compound & space group & case & method & remark & result & measured \\
\hline
CuGaO$_2$–CuScO$_2$ alloy (35% CuScO$_2$) doped with Na to 10^17.7 cm⁻³, grown at 950 °C, anion share 0.5, copper share 0.6 and a hydrogen partial pressure of 10^0 bar, with a post-growth anneal at 500 °C & - & - & r²SCAN & hydrogen from H2 or its compound with the anion, whichever gives it the lower chemical potential & log₁₀ of the concentration of compensating charges in cm⁻³ 15.32 & - \\
monoclinic Al$_2$NiCl$_8$ & C2/m & - & r²SCAN+rVV10 & - & formation energy -1.62 eV atom⁻¹ & - \\
Na2BeO2 & P21/c & - & r²SCAN & - & hydrogenic donor binding energy 188.12 meV; orbit radius of a donor electron in the hydrogenic model 5.4 Å; static permittivity ε$_s$ in the screened Coulomb potential of a point charge 7.8 & - \\
monoclinic Rh$_2$PtO$_4$ & Pm & - & r²SCAN & the magnetic order is undecided & maximum magnetic moment on an individual atom 0.24 μB; μ$_{0M}$ 0.06 T; modulus of the electron spin polarization P(E$_F$) 43 %; energy change from FM to the most stable non-FM ordering 0.0 meV per magnetic atom & - \\
monoclinic Ir$_2$NbB$_2$ & Cc & - & r²SCAN & - & mass per unit volume 14.36 g cm⁻³; E$_{coh}$ 7.15 eV atom⁻¹; DOS at the Fermi level 0.38 per eV per atom & - \\
orthorhombic Co$_2$BaO$_3$ & Imm2 & - & r²SCAN+U & - & mass per unit volume 6.30 g cm⁻³; energy relative to competing phases 1 meV atom⁻¹ & - \\
ScInN2 & P3m1 & neutral Sc vacancy, under -2% of biaxial strain in the (0001) plane, 36-atom cell, from the pure elements & r²SCAN & doubtful: it includes the strain energy of another functional's geometry & defect formation energy 10.45 eV & - \\
YNiSb & F-43m & at 1 GPa & PET-MAD-S 1.6 (machine-learned potential) & - & average lattice thermal conductivity at 300 K 7.453 W/(m·K); lattice thermal conductivity (κ$_{xx}$ + κ$_{yy}$ + κ$_{zz}$)/3 at 300 K with one isotope per element 7.627 W/(m·K) & YNiSb (F-43m) at ambient pressure: thermal conductivity 2.3 W/(m K) (300 K, lattice part) \\
Mn2CuAl & P4/nmm & - & r²SCAN+rVV10 & - & mass per unit volume 6.29 g cm⁻³; E$_{coh}$ 3.89 eV atom⁻¹; DOS at the Fermi level 0.49 per eV per atom & - \\
trigonal PbSb$_2$O$_6$ & P-31m & +1% biaxial strain in the (0001) plane & PBEsol & - & lowest Γ-point phonon frequency excluding acoustic modes (imaginary reported as negative) 73.70 1/cm; average lattice thermal conductivity at 300 K 5.023 W/(m·K); lattice contribution to the thermal conductivity normal to the c axis at 300 K 6.451 W/(m·K); κ$_{ph}$ ∥ c at 300 K 2.168 W/(m·K); lattice thermal conductivity (κ$_{xx}$ + κ$_{yy}$ + κ$_{zz}$)/3 at 300 K with one isotope per element 5.047 W/(m·K) & - \\
monoclinic Rh$_3$BaO$_6$ & C2/m & - & r²SCAN+rVV10 & the magnetic order is undecided & maximum magnetic moment on an individual atom 0.18 μB; μ$_{0M}$ 0.08 T; modulus of the electron spin polarization P(E$_F$) 63 %; energy change from FM to the most stable non-FM ordering 0.0 meV per magnetic atom & - \\
monoclinic AlEuLiF$_6$ & P2$_1$/c & - & r²SCAN & - & mass per unit volume 4.46 g cm⁻³; energy relative to competing phases 7 meV atom⁻¹; E$_{coh}$ 5.20 eV atom⁻¹ & - \\
Tl2TeBr6 & P4/mnc & - & r²SCAN & - & mass per unit volume 5.52 g cm⁻³; energy relative to competing phases 7 meV atom⁻¹; E$_{coh}$ 2.30 eV atom⁻¹ & - \\
orthorhombic Mn$_4$RbAsTe$_3$ & Amm2 & - & HSE06 & - & calculated band gap 2.10 eV & - \\
monoclinic Mo$_2$S$_3$Se & Cm & 2D form, 4 layers & PET-OMat-S+D3(BJ) (machine-learned potential) & - & cleavage energy E$_{cl}$ 0.55 J/m^2 & - \\
ZrSiC2 & P63mc & - & HSE06 & - & calculated largest energy gap near the Fermi level 1.575 eV; calculated ε(lowest unoccupied) − ε(highest occupied) 1.575 eV & - \\